Simulation summary

Experiment gives La3Se4 (I-43d) a Debye temperature of 201 K (calorimetric, low-temperature heat capacity). La3Se4 (space group I-43d) was studied in r2SCAN, where its longitudinal speed of sound equals 3.92 km/s, its transverse speed of sound equals 1.89 km/s and its Debye temperature equals 211 K.